Task: estimate the r2SCAN+rVV10 result for Tl<sub>4</sub>AtCl<sub>3</sub> (space group No. 65).
Answer: hole effective mass along the c axis 0.28 m_e, hole mass along the a-axis 0.30 m_e and hole mass along the b-axis 1.0 m_e

Q: What does r2SCAN give for Zr5Ga2Sn2 (space group Cmce)?
A: The N(E<sub>F</sub>) including spin-orbit coupling is 0.70 per eV per atom.

Task: estimate the r2SCAN result for YSiBO<sub>5</sub> (space group No. 144).
Answer: NLO coefficient d<sub>powder</sub> 0.76 pm/V, d<sub>max</sub> for E(2ω) ∥ E(ω) 1.09 pm/V and Miller coefficient 0.071 pm/V

Q: What does r2SCAN+rVV10 give for Mo<sub>2</sub>SnO<sub>7</sub> (space group No. 15)?
A: The ΔE<sub>f</sub> is -2.04 eV atom⁻¹.

Task: estimate the HISS result for the (11-20) BiSF surface (space group No. 186) (4.0 Å film).
Answer: calculated minimum direct band gap 3.713 eV

Q: What does r2SCAN+rVV10 give for ZnNaSb<sub>2</sub> (space group No. 59)?
A: The mean atomic volume is 26.1 Å³/atom.

Q: What does HSE06 give for AuIn5Se8 (space group P-42m)?
A: The calculated direct gap E<sub>g</sub>^dir is 0.97 eV, the calculated E<sub>gap</sub> with SO coupling is 0.89 eV and the calculated minimum direct band gap with spin-orbit coupling is 0.89 eV.

Task: estimate the r2SCAN+rVV10 result for I4/mmm VNi3(001) on F-43m BN(110).
Answer: closest atomic contact across the interface 1.90 angstrom and interface dipole potential step ΔV -0.32 eV

When CuScO2 (R-3m) is measured, the optical gap is 3.88 eV (3-layer polytype, powder, UV-vis absorption spectra).
Q: What does vdW-DF2 give for delafossite CuScO<sub>2</sub> (space group No. 166)?
A: The calculated largest gap near E<sub>F</sub> is 2.446 eV and the calculated HOMO-LUMO energy gap ΔE<sub>HL</sub> is 2.446 eV.

In the lab, NiO2H2 (P-3m1) shows a Néel temperature of 28 K and a Curie-Weiss temperature of 36 K (Curie-Weiss fit 90-300 K).
Task: estimate the r2SCAN+U+rVV10 result for beta-NiO<sub>2</sub>H<sub>2</sub>.
Answer: T<sub>N</sub> 17 K, magnetic transition temperature from mean-field theory (MFT) 26 K, Curie-Weiss temperature θ<sub>CW</sub> 16 K, magnon band width 11 meV and maximum magnon velocity v<sub>max</sub> 0.90 km/s

Task: estimate the r2SCAN+U result for UCsBr<sub>5</sub> (space group No. 15).
Answer: ΔE<sub>f</sub> -1.77 eV atom⁻¹

Task: estimate the HSE06 result for Mg<sub>7</sub>S<sub>5</sub>Se<sub>2</sub> (space group No. 166) (-0.8% biaxial strain in the (0001) plane).
Answer: mean atomic volume 18.0 Å³/atom

Task: estimate the r2SCAN shifted to the HSE06 gap result for Sr2SF2 (space group P-3m1).
Answer: n<sub>o</sub>(589 nm) 1.80 and c-axis refractive index at 589 nm 1.81

Task: estimate the r2SCAN result for glassy molybdenum-iron (77 at.% Mo and 23 at.% Fe) (remark: a learned potential made the glass; some cells are partly ordered).
Answer: density d 9.58 g/cc

When AuYGe (P63mc) is measured, a = 4.41, c = 7.309 Å (diffraction).
Q: What does r2SCAN+D4 give for AuYGe (space group No. 186)?
A: The a-axis lattice constant is 4.414 angstrom and the unit-cell parameter c is 7.368 angstrom.

Task: estimate the r2SCAN+rVV10 result for VNbS<sub>3</sub> (space group No. 147).
Answer: maximum on-site magnetic moment 1.77 μB, saturation magnetization 0.00 T, absolute DOS spin polarization at E<sub>F</sub> 0.00 % and ferromagnetic stabilization energy relative to the lowest competing magnetic order -51 meV per magnetic atom

Task: estimate the r2SCAN+U result for NbMnBa<sub>2</sub>O<sub>6</sub> (space group No. 15) (at 600 K).
Answer: lattice thermal conductivity along the a axis within a single 100 nm grain 2.6 W m⁻¹ K⁻¹, lattice thermal conductivity along the b axis within a single 100 nm grain 2.2 W m⁻¹ K⁻¹ and lattice contribution to the thermal conductivity along c within one grain of size 100 nm 2.5 W m⁻¹ K⁻¹

Q: What does r2SCAN give for AuAgRhSc (space group No. 47)?
A: The spectral reflectance R(λ) at 450 nm is 61 %, the spectral reflectance R(λ) at 550 nm is 63 %, the spectral reflectance R(λ) at 633 nm is 62 % and the spectral reflectance R(λ) at 650 nm is 62 %.

Task: estimate the r2SCAN+rVV10 result for V<sub>S</sub><sup>0</sup> in Au<sub>2</sub>BaS<sub>2</sub> (space group No. 141) (S-rich).
Answer: defect formation enthalpy ΔH<sub>f</sub> 2.32 eV

Q: What does r2SCAN+rVV10 shifted to the HSE06 gap give for beta-MgCl2 (space group P-3m1)?
A: The energy at which direct absorption first reaches 1 per micrometre is 7.05 eV, the calculated offset of the absorption onset above the band gap is 0.10 eV, the energy at which direct absorption first reaches 10 per micrometre is 7.84 eV, the direct contribution to the absorption coefficient at 589 nm is 0.00 per μm and the ideal solar cell efficiency for a 0.5 μm thick absorber with direct absorption only is 0.0 %.

Q: What does r2SCAN give for Ca<sub>3</sub>SrBa (space group No. 63)?
A: The mean atomic volume is 49.6 Å³/atom.

Task: estimate the r2SCAN result for α-CuNa<sub>2</sub>P<sub>2</sub>O<sub>7</sub>.
Answer: N<sub>v</sub> at 300 K 1.5e+21 cm⁻³, VB1–VB2 splitting in the spin channel of the VBM 0.00 eV and energy distance to the opposite-spin VBM 0.04 eV

Measurements on K2Si2O5 (Cc) find a formation enthalpy of -2508.7 kJ/mol, or -2.889 eV/atom (monoclinic, 298 K).
Q: What does r2SCAN+rVV10 give for K2Si2O5 (space group Cc)?
A: The ΔE<sub>f</sub> is -2.77 eV atom⁻¹.

Task: estimate the PBEsol result for CsRbCa2Bi2 (space group P4mm).
Answer: lowest optical-branch frequency at the BZ center (negative for an imaginary mode) 42.89 1/cm